Calculations on Y3PdLi2 (P4/mmm) with PET-OMat-S (machine-learned potential) yield a mean atomic volume of 24.1 Å3/atom.
With r2SCAN+rVV10, we obtain for Ge2Se5 (C2/c) (non-spin-polarized) a mean atomic volume of 31.1 Å3/atom.
Calculations on Ce3TiSb5 (P63/mcm) with r2SCAN+rVV10 yield a mean atomic volume of 26.6 Å3/atom. In the lab, it shows a volume of 26.65 Å³/atom (295 K, diffraction).
Calculations on ordered In0.5Ga0.5As0.25Sb0.75 (P3m1) with PET-OMat-S (machine-learned potential) yield a mean atomic volume of 31.8 Å3/atom.
With r²SCAN, we obtain for Y10Ge3Sb3 (P-62m) a mean atomic volume of 26.5 Å3/atom.
Calculations on YRh2Sn (I4/mmm) with MACE-MPA-0 (machine-learned potential) (remark: doubtful: it relaxed to a cell whose proportions differ from the given one's by over 8%) yield a mean atomic volume of 18.5 Å3/atom.
With r2SCAN+U, we obtain for liebenbergite (nickel orthosilicate) a mean atomic volume of 10.2 Å3/atom. Experimentally, it has a volume of 10.11 Å³/atom (diffraction).
Calculations on PbBi2S4 (Pnma) with vdW-DF-cx yield a mean atomic volume of 24.5 Å3/atom. Experiment gives PbBi2S4 (Pnma) a volume of 25.03 Å³/atom (diffraction).
Calculations on MgCd3TeSe3 (R3m) with MACE-MPA-0+D3(BJ) (machine-learned potential) yield a mean atomic volume of 29.7 Å3/atom.
Calculations on Ca5GeSi2 (I4/mcm) with r²SCAN yield a mean atomic volume of 27.1 Å3/atom.
With r2SCAN+U+rVV10, we obtain for CoSbF6 (P4/mmm) a mean atomic volume of 17.1 Å3/atom.
Calculations on Ta2CrMn (Fm-3m) with SCAN+rVV10 yield a mean atomic volume of 14.1 Å3/atom.
With r2SCAN+rVV10, we obtain for Ba4HgI5 (Immm) a mean atomic volume of 47.5 Å3/atom.
With GGA-PBEsol, we obtain for Ba4BiO6 (R-3c) (under biaxial strain of +2.4% in the (10-10) plane) a mean atomic volume of 19.0 Å3/atom.
Calculations on K2Sn6Si2B19N19(PF6)F21 (P3) with HSE yield a mean atomic volume of 18.2 Å3/atom.
With r²SCAN, we obtain for Na3ZrF7 (Cm) a mean atomic volume of 13.7 Å3/atom.
Calculations on Cs2RbTlF4 (P2/m) with HSE12s yield a mean atomic volume of 24.8 Å3/atom.
With r2SCANh, we obtain for YSc3O6 (Ia-3) a mean atomic volume of 12.6 Å3/atom.
With r²SCAN, we obtain for La5Ru2Sn (I4/mcm) a mean atomic volume of 28.9 Å3/atom.
Calculations on Na2In2GeSe6 (Cc) with vdW-DF2 yield a mean atomic volume of 31.8 Å3/atom. When it is measured, the volume is 28.33 Å³/atom (293 K, diffraction).
With r2SCAN+rVV10, we obtain for GeSi8C (R3m) a mean atomic volume of 18.3 Å3/atom.
Calculations on PtSTe (F-43m) with PET-OMat-S (machine-learned potential) yield a mean atomic volume of 26.0 Å3/atom.
Calculations on TaNb3AsP3 (Cm) (at 10 GPa) with r²SCAN yield a mean atomic volume of 15.5 Å3/atom.
With r2SCAN+D3(BJ), we obtain for C52H46O4 (P-1) (remark: doubtful: the cell isn't fully relaxed) a mean atomic volume of 9.0 Å3/atom. Experiment gives it a volume of 9.51 Å³/atom (100 K, diffraction).